First-principles data

Crystal; Space group; Case; expt.; Theory; Remark; Formation enthalpy [eV/atom]
Ge3SSe3Te2; P3m1; -; -; rev-vdW-DF2; -; -0.09
LuInSe2; Cm; -; -; PBEsol; doubtful: it relaxed to a cell whose proportions differ from the given one's by over 8%; -1.21
Mn5Pt4Au; P4/mmm; -; -; LDA; "not the ground state; doubtful: it includes the strain energy of another functional's geometry"; 0.02
RhPdZnGa; P4mm; -; -; PBEsol; -; -0.62
SrScInSnO6; R3; -; -; SOGGA; doubtful: it includes the strain energy of another functional's geometry; -2.40
Zr5BN4; I4/m; -; -; r²SCAN; -; -1.72
ZrScAg8; P4/m; -; -; PBEsol; -; -0.17
BaMn2Al9; P6/mmm; -; -; r²SCAN; -; -0.22
HfSn2PtS8; C2/m; -; -; r²SCAN; -; -0.77
D0a TaNi3; -; -; -; LDA; -; -0.40
GdFeO3-type monostrontium ruthenate; -; -; -; r²SCAN; -; -2.05
Nb2FePtSn2; I-42d; -; -; HSE06; -; -0.27
AgAu5Sn2; I4/mmm; -; -; PBEsol; -; -0.05
YInPt2O7; Imma; -; -; SevenNet-l3i5 (machine-learned potential); -; -1.53
YSc2AlN4; Cm; -; -; optB88-vdW; doubtful: it includes the strain energy of another functional's geometry; -2.05
HfTi2Te6; P-31m; P-31m order with 33% unlike pairs; -; rev-vdW-DF2; -; -0.75
ordered RhAl1.5In1.5; Pmc21; -; -; r²SCAN; -; -0.45
La4AuO4I3; Amm2; -; -; r2SCAN+rVV10; -; -2.89
FeCoB2; Pmc21; -; -; r²SCAN; doubtful: it includes the strain energy of another functional's geometry; -0.24
Ga4Al5; R-3m; -; -; r²SCAN; -; 0.05
MgZrPdAg; F-43m; -; -; PET-OMAD-S (machine-learned potential); -; -0.43
CaRhBi2; P4/nmm; -; -; r2SCAN+rVV10; -; -0.56
MnSeF; P3m1; -; -; HSE06; doubtful: it includes the strain energy of another functional's geometry; -1.49
Al6C5; R-3c; -; -; HSE06; -; 0.47
Nb6SnAs; F4132; -; -; LDA; -; -0.32
AgCu3Au4Sn4; C2/m; -; -; MACE-MPA-0 (machine-learned potential); -; -0.08
NaCuS; F-43m; -; -; r²SCAN; -; -0.58
Zr2TiNi2Pd2As4; Pm; -; -; r²SCAN; -; -0.83
Zn6S2SeTe3; P3m1; -; -; OFR2; doubtful: it includes the strain energy of another functional's geometry; -0.61
Be2CdSSe2; Cmc21; -; -; r²SCAN; -; -0.92
PdF3 (palladium(II) hexafluoropalladate(IV)); P321; -; PdF3 (R-3): formation enthalpy -482 kJ/mol; r²SCAN; -; -1.41
ordered SnS1.5Te0.25Se0.25; P3m1; -; -; MACE-MPA-0+D3(BJ) (machine-learned potential); -; -0.46